Within HSE, interstitial O in amorphous TiO2 (mean over sites) (remark: this method failed its lab check; a learned potential made the glass) is found to have an effective correlation energy U (charge 0) of 0.97 eV and an effective correlation energy U (charge -1) of -1.44 eV.
Hf2AlN [R-3m] was studied in r²SCAN (remark: metallic, and in good metals electrons carry most of the heat), where its electronic thermal conductivity by Wiedemann Franz at 300 K (PBEsol) equals 33 W/(m K), its bulk over shear modulus equals 1.66, its longitudinal sound speed equals 5.23 km/s, its transverse sound speed equals 3.02 km/s, its mean sound speed equals 3.35 km/s, its Debye temperature equals 399 K and its minimum lattice thermal conductivity equals 1.0 W/(m K).
Within HSE, trigonal CsHgSbCl6 [No. 149] is found to have a computed band gap of 3.5 eV.
a monoclinic Sb2Se3(201) slab [No. 12] (top layer Se, then Se, Sb, Sb and Se, from the bulk band edges) was studied in r²SCAN+rVV10, where its surface ionization energy equals 5.4 eV. Experimentally, Sb2Se3 (orthorhombic, Pbnm setting, Pnma) has a surface ionisation energy of 5.13 eV ((100) face, XPS valence band edge and secondary electron cut-off).
Within r²SCAN, orthorhombic Co2Ni [No. 63] is found to have a bulk modulus of 227 GPa.
Within GGA-PBEsol, In3Al2SbAs4 [Cm] (remark: doubtful: the gap is so narrow that the bands may be crossed or inverted) is found to have a computed band gap of 0.1 eV.
Within r²SCAN+rVV10, 1T-SnS2 is found to have a thermal expansion at 300 K (a) of 8.4 ppm/K, a thermal expansion at 300 K (b) of 8.4 ppm/K and a thermal expansion at 300 K (c) of 16.6 ppm/K.
rhombohedral PbGeSeTe [No. 160] was studied in r²SCAN, where its formation energy equals -0.3 eV/atom.
tetragonal Na2MoF6 [No. 136] was studied in r²SCAN+U, where its mean Bader basin volume (Na) equals 8.2 Å³, its mean Bader basin volume (Mo) equals 10.7 Å³ and its mean Bader basin volume (F) equals 16.6 Å³.
Within r²SCAN+U, monoclinic KCrV2O7 [No. 13] is found to have an elastic constant (C11) of 63.7 GPa, an elastic constant (C12) of 46.6 GPa, an elastic constant (C13) of 40.7 GPa, an elastic constant (C22) of 191 GPa, an elastic constant (C23) of 51.8 GPa and an elastic constant (C33) of 236 GPa.
Within r²SCAN with HSE06 band edges, the point defect O_{As} in CuAu-ordered Ga2AsP is found to have a zero phonon line (hole capture at charge 0) of 1.02 eV, a relaxation energy (hole capture at charge 0) of 0.12 eV, an emission peak if radiative (hole capture at charge 0) of 0.90 eV and an emission width at 300 K (hole capture at charge 0) of 0.18 eV.
Within r²SCAN, hexagonal Hf6PdGe2 [No. 189] is found to have a formation energy of -0.6 eV/atom.
Within r²SCAN+U, a rhombohedral CaNi(CO3)2(0001) slab [No. 148] (top layer a half-occupied layer of Ni, then CO3) is found to have a moment within spheres of topmost atoms (Ni) of 1.65 μB.
the TaS2/monolayer ZrSe2 contact was studied in r²SCAN+rVV10, where its unrelaxed work of separation equals 0.267 J/m², its spacing equals 3.307 Å, its work function of the contact equals 6.130 eV and its change of vacuum level on adding the sheet equals -0.179 eV.
Within MACE-MPA-0 (machine-learned potential), monoclinic VSn3S4Te4 [No. 5] is found to have a shear modulus (Hill average) of 11.16 GPa, a Young's modulus (Hill average) of 28.97 GPa, a Poisson's ratio (Hill average) of 0.299, a longitudinal speed of sound in a polycrystal of 2.766 km/s, a transverse speed of sound in a polycrystal of 1.482 km/s and an elastic Debye temperature of 161.3 K.
Within r²SCAN with spin–orbit coupling, tetragonal Ag2HgI4 [No. 111] is found to have a r2SCAN gap with the coupling of 1.17 eV. In experiments on Ag2HgI4 (I-4), the band gap is 2.45 eV (nanostructure, diffuse reflectance).
Cd3MnBr8 [R-3m] was studied in HSE, where its computed band gap equals 3.7 eV.
Within r²SCAN+rVV10, orthorhombic Ag2S3 [No. 43] is found to have a nearest neighbours (S–S) of 2.09 Å and a nearest neighbours (Ag–S) of 2.47 Å.
Within r²SCAN, hexagonal Ti4AuPN2 [No. 187] is found to have a bulk modulus of 196 GPa.
Within r²SCAN+U, monoclinic CaCoTeO6 [No. 9] is found to have a field gradient Vzz (Ca) of -1.93 ×10²¹ V/m², a field gradient's asymmetry (Ca) of 0.21, a quadrupole coupling size (Ca) of 1.91 MHz, a highest NQR line (Ca) of 0.407 MHz, a field gradient Vzz (Co) of -17.1 ×10²¹ V/m² and a field gradient's asymmetry (Co) of 0.07.
GaSb3O6 [Cc] (no spin) was studied in r²SCAN+U+rVV10, where its formation energy equals -1.6 eV/atom.
cubic UGa3 [No. 221] was studied in HSE, where its net magnetic moment equals 0.0 μB/atom.
tetragonal In2Sc5TiAg4 [No. 139] was studied in r²SCAN, where its density equals 6.340 g/cm³, its mean distance to the nearest neighbour equals 2.938 Å, its lattice constant a equals 4.865 Å, its lattice constant c equals 20.67 Å, its mean distance from Sc to its 8 nearest neighbours equals 2.989 Å and its mean distance from Ti to its 8 nearest neighbours equals 2.947 Å.
Zr6SiTe2 [P-62m] was studied in r²SCAN, where its magnetisation equals 0.067 T and its spin polarisation at Fermi level equals 26 %.
tetragonal Sr2NiZn4Ga3 [No. 115] was studied in r²SCAN, where its quadrupole coupling size (Ni) equals 5.74 MHz and its highest NQR line (Ni) equals 2.87 MHz.
tetragonal MgNb2Ir3 [No. 123] was studied in r²SCAN, where its lowest optical phonon at the zone centre (negative if imaginary) equals 74.75 cm⁻¹.
tetragonal NiPd3Zn12 [No. 123] was studied in r²SCAN, where its volume equals 14 Å³/atom.
Within r²SCAN, the interface between Pd2Si and 6H-SiC(0001) is found to have an interface energy of 1.85 J/m².
Within r²SCAN, hexagonal La2OSeF2 [No. 176] is found to have a mean phonon frequency (La) of 134 cm-1, a mean phonon frequency (O) of 358 cm-1, a mean phonon frequency (Se) of 128 cm-1 and a mean phonon frequency (F) of 257 cm-1.
Within r²SCAN+rVV10, NiSi(111) on top of TiSi(110), lattice match 3 is found to have a work of separation of 3.25 J/m², a shortest distance across of 2.19 Å and a contact potential of 0.555 eV.
Within r²SCAN, Ra2CeO4 [Pbam] is found to have an electron density of states mass of 26 m_e, an effective density of conduction states at 300 K of 3.4e+21 per cm³, a distance to the next conduction band of 0.00 eV, a hole mass of 4.0 m_e, a hole density of states mass of 8.4 m_e and an effective density of valence states at 300 K of 6.1e+20 per cm³.
monoclinic Sr2Bi2ZnTi3O12 [No. 5] was studied in r²SCAN, where its bulk modulus equals 107 GPa.